The first ionisation energy of the H atom is 13.60 eV.

For He, the first ionisation energy is 24.59 eV.

The first ionisation energy of the Li atom is 5.39 eV.

For Be, the first ionisation energy is 9.32 eV.